compound & symmetry & case & functional & computed band gap [eV] & experiment \\
\hline
In4NPAs2 & Pm & Pm ordered phase, 62% dissimilar pairs & PBE+D3(BJ) & 0.0 & - \\
defect chalcopyrite ZnAl2Se4 & - & - & HSE06 & 3.3 & band gap 3.52 eV (13 K, optical energy gap) \\
ordered InSb0.5As0.5 & P-4m2 & - & WC & 0.0 & InSb0.5As0.5 (alloy, zinc blende, F-43m): band gap 0.11 eV (film, 5 K, magneto-infrared transmission) \\
chalcopyrite AgInS2 & I-42d & - & HSEsol & 1.4 & band gap 1.9 eV (chalcopyrite, direct, at unspecified low temperature, electroreflectance) \\
AgI & P6_3/mmc & - & r2SCAN & 1.5 & AgI (P63mc): band gap 2.8 eV \\
SrCaGe & Pnma & - & HSE06 & 0.9 & - \\
YScO3 & P63/mmc & +2.4% biaxial strain in the (10-10) plane & PBE & 3.2 & YScO3 (phase not stated): band gap 5.8 eV (film, co-sputtered on Ge) \\
Cr2BPS6 & R3 & - & PBE & 1.6 & - \\
ordered ZnSe0.5S0.5 & P-4m2 & - & HSE06 & 2.8 & - \\
SrPb(TeO3)2 & P1 & - & r2SCAN & 3.4 & - \\
YAuSn & P6_3mc & - & r2SCAN & 0.0 & - \\
LiAlSnO4 & Imma & - & r2SCAN & 2.8 & - \\
MgS & Fm-3m & lattice parameters set to MgSe values & GW (G₀W₀@PBE) & 3.8 & - \\
zinc-blende InP & F-43m & - & GW (G₀W₀@PBE) & 1.2 & band gap 1.42 eV (zincblende, direct) \\
calcite-type FeBO3 & R-3c & - & HSE06 & 3.7 & - \\
ThSnF6 & P3 & - & HSE06 & 5.8 & - \\